{"formula": "HfZrMoNi", "sg": "P4mm", "xc": "r²SCAN", "average volume per atom [A^3/atom]": 17.2}
{"formula": "barium lead titanium oxide (BaPbTi₂O₆)", "sg": "Amm2", "xc": "r2SCANh", "average volume per atom [A^3/atom]": 12.7}
{"formula": "magnesium thallium bismuth chloride (MgTlBiCl₆)", "sg": "P312", "xc": "LDA", "remark": "doubtful: it relaxed to a cell whose proportions differ from the given one's by over 8%", "average volume per atom [A^3/atom]": 28.3}
{"formula": "NaLiLaBiSe₄", "sg": "Pm", "case": "superlattice with 2/2 periodicity", "xc": "PBEsol", "average volume per atom [A^3/atom]": 25.6}
{"formula": "CuTaTe3", "sg": "Pnma", "xc": "r2SCAN+rVV10", "average volume per atom [A^3/atom]": 26.2}
{"formula": "scandium platinum oxide (Sc₂PtO₂)", "sg": "I4/mmm", "xc": "WC", "average volume per atom [A^3/atom]": 14.0}
{"formula": "hexagonal ZrP", "sg": "P6₃/mmc", "xc": "r²SCAN", "average volume per atom [A^3/atom]": 18.7, "experiment": "ZrP (Fm-3m): volume = 18.30 Å³/atom (diffraction)"}
{"formula": "calcium scandium rhodium boride (Ca₂ScRh₅B₂)", "sg": "P4/mbm", "xc": "r²SCAN", "average volume per atom [A^3/atom]": 14.6}
{"formula": "Zn₄Se₃S", "sg": "P4̄3m", "xc": "r²SCAN", "average volume per atom [A^3/atom]": 21.9}
{"formula": "sodium plutonium molybdenum oxide (Na₄PuMo₄O₁₆)", "sg": "I4₁/a", "xc": "r2SCAN+U", "average volume per atom [A^3/atom]": 15.0}
{"formula": "barium manganese zirconium selenide (Ba₂MnZrSe₅)", "sg": "Cmc2₁", "xc": "r2SCAN+rVV10", "average volume per atom [A^3/atom]": 28.1}
{"formula": "tantalum niobium vanadium nitride (Ta₃Nb₂VN₃)", "sg": "Cm", "xc": "MACE-MPA-0 (machine-learned potential)", "average volume per atom [A^3/atom]": 13.2}